Calculated properties

With vdW-DF-cx, we obtain for B2 CoAl (Pm-3m) (P = 10 GPa) an electronic density of states near the Fermi level (within about 0.2 eV) of 0.384 states/eV per atom, an average Fermi velocity of 3.391 10⁵ m/s, a ħω_p (directional average) of 4.146 eV and a direction-averaged resistivity scaling figure of merit (ρ$_{0λ}$) of 16.65 10⁻¹⁶ Ω m².
With DFT-r2SCAN, we obtain for HgTaF$_7$ (Cmcm) a density of 5.27 g/cm3, a formation energy ΔE$_{cp}$ relative to the most competing phases of 6 meV per atom and an E$_{coh}$ of 4.48 eV atom⁻¹.
Calculations on BaAg$_2$Te$_2$ (C2/m) with DFT-r2SCAN yield a density of 6.44 g/cm3, a formation energy ΔE$_{cp}$ relative to the most competing phases of 24 meV per atom and an E$_{coh}$ of 3.37 eV atom⁻¹.
With DFT-r2SCAN, we obtain for Ba$_2$PtRhN$_2$ (Pmmm) a magnetic moment of 0.00 Bohr magnetons per atom.
Calculations on CsK$_2$Cu$_3$As$_2$ (R-3m) with DFT-HSE06 yield a calculated E$_g$^dir of 1.93 eV.
Calculations on ZrTaC2 (P4/mmm) with DFT-PBE yield a cell volume per atom of 12.0 Å^3/atom.
With r²SCAN+U, we obtain for Ba$_2$Co$_2$O$_5$ (Cc) a density of 5.53 g/cm3.
Calculations on AcGaAlH (P3m1) (temperature: 300, bands: hse06, carriers: holes, doping: 19) with AMSET without the carriers' screening of phonons (r²SCAN's bands fitted to HSE06's, with spin-orbit coupling) yield a μ$_p$ at room temperature from AMSET of 2542 cm2/V·s, a second-best-axis μ$_p$ at room temperature computed with AMSET of 3358 cm2/V·s, a relative contribution of polar optical phonons to hole scattering in the pure crystal at room temperature of 86 %, a polar optical phonon scattering rate of holes in the pure crystal at room temperature of 4.2 per ps, a hole mobility at p = 10¹⁹ cm⁻³ and 300 K (AMSET) of 895 cm2/V·s and an AMSET electrical conductivity at room temperature for a hole concentration of 10¹⁹ cm⁻³ of 1434 S/cm.
With B3LYP, we obtain for ordered Si$_{0.5}$Ge$_{0.5}$ (Pmm2) (biaxial ε$_∥$ = +1.5%, (001) plane) a calculated band gap of 1.45 eV. As measured, Si0.5Ge0.5 (alloy, amorphous) has an optical gap of 1.43 eV (film, hydrogenated a-Si,Ge:H, about 50 at.% Ge, magnetron sputtered, Tauc plot).
Calculations on LuNiCdIn$_4$ (P4/mmm) with DFT-r2SCAN yield an electrical resistivity at 300 K of 11.8 μΩ·cm.
Calculations on diamond cubic Sn (biaxial ε$_∥$ = -2%, (001) plane) with DFT-PBE yield an electronic density of states near the Fermi level (within about 0.2 eV) of 0.059 states/eV per atom.
Calculations on Ca4Rh3H12 (Im-3m) with DFT-r2SCAN yield a formation enthalpy of -0.67 eV atom⁻¹.
With DFT (LDA), we obtain for CdCl2-type CdBr2 (R-3m) (+1.2% biaxial strain in the (0001) plane) a calculated band gap of 2.34 eV. In experiments on unstrained CdBr2 (R-3m), the optical gap is 4.96 eV (lowest exciton absorption band).
Calculations on SrO$_2$ (Pnma) with r²SCAN+rVV10 yield a density of 4.47 g/cm3, a formation energy ΔE$_{cp}$ relative to the most competing phases of 29 meV per atom and an E$_{coh}$ of 4.68 eV atom⁻¹. As measured, SrO2 (tetragonal, I4/mmm) has a density of 4.7 g/cm³.
With DFT-HSE06, we obtain for BaSrScNbO6 (I-4) a formation enthalpy of -3.23 eV atom⁻¹.
With AM05, we obtain for 3R-AgInO$_2$ (biaxial ε$_∥$ = +2.4%, (0001) plane) a cell volume per atom of 15.5 Å^3/atom. As measured, unstrained AgInO2 (R-3m) has a volume of 14.63 Å³/atom (diffraction).
With DFT-PBE, we obtain for Li$_4$OBr$_2$ (I4/mmm) a formation enthalpy of -1.67 eV atom⁻¹.
Calculations on Ca$_9$Ag$_2$Zn$_7$ (Pmmm) with DFT-r2SCAN yield a density of 3.34 g/cm3, a formation energy ΔE$_{cp}$ relative to the most competing phases of 65 meV per atom, an E$_{coh}$ of 2.14 eV atom⁻¹ and a DOS(E$_F$) of 0.70 per eV per atom.
Calculations on wurtzite ZnSe (P = 1 GPa) with DFT-PBEsol yield an electron band mass of 0.10 mₑ. As measured, ZnSe (cubic, F-43m) at ambient pressure has an electron mass of 0.16 m_e.
With DFT-r2SCAN, we obtain for CoNiSi$_4$(100) surface (C2/m) (t$_{film}$ = 12.3 Å) an electronic density of states near the Fermi level (within about 0.2 eV) of 0.237 states/eV per atom.
With DFT-r2SCAN, we obtain for Ta2NbN3 (P-6m2) a magnetic moment of 0.00 Bohr magnetons per atom.
Calculations on Sr2MnFeO6 (P4/mmm) with r²SCAN+U yield a density of 5.64 g/cm3, a formation energy ΔE$_{cp}$ relative to the most competing phases of 27 meV per atom and a DOS(E$_F$) of 0.18 per eV per atom.
Calculations on SiC (P-6m2) (-1% biaxial strain in the (0001) plane) with rev-vdW-DF2 yield a calculated band gap of 1.69 eV. Measurements on unstrained SiC (3C) find a band gap of 2.3 eV (indirect; same value listed for 0 K and room temperature).
Calculations on TiNiGe half-Heusler (P = 6 GPa) with DFT-PBEsol yield a calculated band gap of 0.68 eV.